Computed values

We ran r2SCAN on Y8AsP3S4 [R-3m] and found that its energy above hull (E_hull) is 4 meV atom⁻¹, its cohesive energy Ec is 5.74 eV/atom, its electronic DOS g(EF) is 0.32 per eV per atom, its bare Sommerfeld coefficient is 12.0 mJ/(mol K²) and its density is 4.69 g/cc.

We ran r2SCAN on Rh7Cr [Fm-3m] and found that its energy above hull (E_hull) is 0.0 meV atom⁻¹, its cohesive energy Ec is 5.29 eV/atom, its electronic DOS g(EF) is 1.01 per eV per atom, its bare Sommerfeld coefficient is 19.04 mJ/(mol K²) and its density is 11.73 g/cc.

When VZn2 [P6/mmm] (on the lattice of VCu2) is calculated with PBEsol+DMFT, the Sommerfeld coefficient is 24.264 mJ/(mol K²).

When rock-salt CeSb is calculated with r²SCAN+rVV10, the energy above hull (E_hull) is 0.0 meV atom⁻¹, the cohesive energy Ec is 4.93 eV/atom, the electronic DOS g(EF) is 0.45 per eV per atom, the bare Sommerfeld coefficient is 2.12 mJ/(mol K²), the density is 6.48 g/cc and the formation enthalpy with spin-orbit coupling is -1.364 eV/atom. Measurements on CeSb (Fm-3m) find a Sommerfeld coefficient of 13 mJ/(mol K²) (in 10 T magnetic field, from 2-5 K data, specific heat) and a formation enthalpy of -253 kJ/mol (powder, 300 K, calorimetry).

We ran r2SCAN on HgCu2SiSeS3 [Cm] and found that its phonon contribution to the entropy (T = 50 K) is 44.0 J/(mol K), its phonon contribution to the entropy (T = 100 K) is 104.0 J/(mol K), its phonon contribution to the entropy (T = 200 K) is 200.0 J/(mol K), its phonon contribution to the entropy (T = 298 K) is 268.8 J/(mol K), its phonon contribution to the entropy (T = 600 K) is 400.0 J/(mol K) and its phonon contribution to the entropy (T = 1000 K) is 500.8 J/(mol K).

We ran PBEsol+DMFT on Ni3Se5O [R3] and found that its Sommerfeld coefficient is 12.699 mJ/(mol K²).

When InCu3K2F12 [C2/m] is calculated with r2SCAN, the energy above hull (E_hull) is 35 meV atom⁻¹, the cohesive energy Ec is 3.78 eV/atom, the electronic DOS g(EF) is 0.06 per eV per atom, the bare Sommerfeld coefficient is 2.3 mJ/(mol K²) and the density is 3.79 g/cc.

When Ag2MgO2 [P41212] is calculated with PET-MAD, harmonic, at constant volume, on a structure that the potential relaxed and DFT didn't, the harmonic heat capacity at 298 K by a learned potential is 104.0 J/(mol K).

We ran r2SCAN on AlMoV14 [P4/mmm] and found that its energy above hull (E_hull) is 45 meV atom⁻¹, its cohesive energy Ec is 4.72 eV/atom, its electronic DOS g(EF) is 1.39 per eV per atom, its bare Sommerfeld coefficient is 52.5 mJ/(mol K²) and its density is 6.42 g/cc.

When Au4RhBa7 [Cm] is calculated with r2SCAN, the energy above hull (E_hull) is 30 meV atom⁻¹, the cohesive energy Ec is 3.36 eV/atom, the electronic DOS g(EF) is 0.68 per eV per atom, the bare Sommerfeld coefficient is 19.2 mJ/(mol K²), the density is 6.58 g/cc and the formation enthalpy with spin-orbit coupling is -0.566 eV/atom.

When Cu3Y7 [P6_3mc] is calculated with r2SCAN, the energy above hull (E_hull) is 31 meV atom⁻¹, the cohesive energy Ec is 4.17 eV/atom, the electronic DOS g(EF) is 0.83 per eV per atom, the bare Sommerfeld coefficient is 19.6 mJ/(mol K²) and the density is 5.08 g/cc.

We ran r2SCAN on SnY [Cmcm] and found that its energy above hull (E_hull) is 0.0 meV atom⁻¹, its cohesive energy Ec is 4.54 eV/atom, its electronic DOS g(EF) is 0.53 per eV per atom, its bare Sommerfeld coefficient is 2.48 mJ/(mol K²), its density is 6.26 g/cc and its formation enthalpy with spin-orbit coupling is -0.855 eV/atom.